Computed values

According to DFT (LDA), zincblende cobalt mononitride has a volume of 9 Å³/atom.
According to DFT-r2SCAN, Sr3Ag4Zn4 (space group No. 71) has a volume of 24 Å³/atom.
At the DFT-r2SCAN level, SrPdGa (space group No. 14) shows a volume of 24 Å³/atom.
At the DFT-r2SCAN level, ordered Mg0.2Zn0.8Se0.2Te0.8 (space group No. 160) (at 2 GPa) shows a volume of 27 Å³/atom.
At the r2SCAN+D3(BJ)+SOC level, La2TiNbGe2 (space group No. 115) (+1% biaxial strain in the (001) plane) shows a volume of 23 Å³/atom.
According to DFT-r2SCAN, Sc6Cu5Ag (space group No. 65) has a volume of 17 Å³/atom.
According to rVV10, WReS3Se (space group No. 156) has a volume of 19 Å³/atom.
At the PBE+D3 level, A15 Mo3Ga (space group No. 223) shows a volume of 15 Å³/atom. As measured, it has a volume of 15.05 Å³/atom (35 K, diffraction).